Calculated properties

Formula  Symmetry  experiment  Method  Remark  Cell length a [Å]  Cell length b [Å]  Lattice parameter c [Å]
Rb₄Ge(P₂Se₆)₂  Pca2₁  a = 14.188, b = 7.357, c = 24.291 Å (293 K, diffraction, on the paper's own axes)  BLYP  it relaxed far from the starting structure  15.467  8.046  25.776